DFT results

According to r2SCAN+rVV10, CePa3Se8 [#166] has an electrons per atom (filled shells, Se 4p) of 4.4 and a band centre from the Fermi level (filled shells, Se 4p) of -3.31 eV.
At the DFT (r2SCAN) level, FeS [#187] (on the lattice of TiS) (remark: doubtful) shows a bulk modulus of 95 GPa. In experiments on unstrained FeS (P-62c), the bulk modulus is 73 GPa (300 K, compression data).
At the DFT (r2SCAN) level, TaMn4Pt15 [P4/mmm] shows an electrons per atom (filled shells, Ta 5d) of 3.8, a band centre from the Fermi level (filled shells, Ta 5d) of -4.15 eV, an electrons per atom (filled shells, Mn 3d) of 5.5, a band centre from the Fermi level (filled shells, Mn 3d) of -2.88 eV, an electrons per atom (filled shells, Pt 5d) of 9.0 and a band centre from the Fermi level (filled shells, Pt 5d) of -3.56 eV.
At the DFT (r2SCAN) level, ScBi3Ru2O9 [#12] shows a density of states within about 0.4 eV of the Fermi level of 0.282 states/eV per atom, a spin polarisation near the Fermi level of -71.08 % and a largest spin moment on one atom of 0.872 μB.
At the DFT (r2SCAN) level, CaMn2P2 [#164] shows a density of 3.62 g/cm³, an energy above competing phases of -141 meV/atom and a cohesive energy of 4.05 eV/atom.
At the GW (G0W0 from PBE) level, Si shows a calculated band gap of 1.15 eV. Measurements on Si (Fd-3m) find a band gap of 1.12 eV (cubic, 298 K).
At the DFT (r2SCAN) level, ZnGeAsP [Cc] shows an elastic constant (C11) of 150 GPa, an elastic constant (C12) of 25.8 GPa, an elastic constant (C13) of 54.9 GPa, an elastic constant (C22) of 150 GPa, an elastic constant (C23) of 55.0 GPa and an elastic constant (C33) of 122 GPa.
At the DFT (r2SCAN) level, Ca4Pd2AgAu [#166] shows a colour CIELAB (L*) of 86, a colour CIELAB (a*) of 0.00, a colour CIELAB (b*) of 18 and a colour CIELAB (C*) of 18.
At the r2SCAN+rVV10 level, C4H13NO6P2Zn [#2] shows an energy above hull of 24 meV/atom, a cohesive energy of 4.32 eV/atom and a density of 2.05 g/cm³.
According to DFT (r2SCAN), BaRh4Sn6 [#121] has a mean Bader basin volume (Ba) of 24.2 Å³, a mean Bader basin volume (Rh) of 20.2 Å³ and a mean Bader basin volume (Sn) of 23.0 Å³.
According to HSE06 + SOC, Y2GeNbN5 [#36] has a undoped Seebeck coefficient (a, 600 K) of -605 μV/K, a undoped Seebeck coefficient (a, 900 K) of -463 μV/K and a undoped Seebeck coefficient (b, 900 K) of 55 μV/K.
According to DFT (r2SCAN), Sr3YZn4 [#123] has a width of hyperbolic range of 0.00 eV and a mean interband ε2 from 800 to 2500 nm of 36.
According to r2SCAN shifted to the HSE06 gap, Zr2ON2 [P1] has a refractive index at long wavelengths of 2.56, an electronic permittivity of 6.56, a refractive index at 589 nm of 2.69, a birefringence at long wavelengths of 0.036, a birefringence at 589 nm of 0.044 and a Abbe number of 16.
At the hybrid DFT (HSE06) level, EuYAl6(BO3)8 [#5] shows a calculated band gap of 2.93 eV.
At the r2SCANh level, Lu2W3O12 [#230] shows a calculated band gap of 5.95 eV.
At the DFT (r2SCAN) level, Tl6TeO6 [#148] (at 300 K) shows a lattice thermal conductivity (a) of 0.59 W/(m K), a lattice thermal conductivity (b) of 0.59 W/(m K) and a lattice thermal conductivity (c) of 0.56 W/(m K).